Calculated properties

We ran r2SCAN+D4 on corundum-type O₃Rh₂ and found that its cell parameter a is 5.127 Å and its c lattice constant is 13.832 Å. In experiments on it, a = 5.108, c = 13.81 Å (powder).